First-principles data

Calculations on C14 ZrFe2 (P63/mmc) with r2SCAN meta-GGA yield a Zr local moment of -0.72 μ_B. Experimentally, ZrFe2 (Fd-3m) has an ordered moment of -0.32 μB (single crystal, for Zr, 4.2 K, polarized and unpolarized neutron diffraction).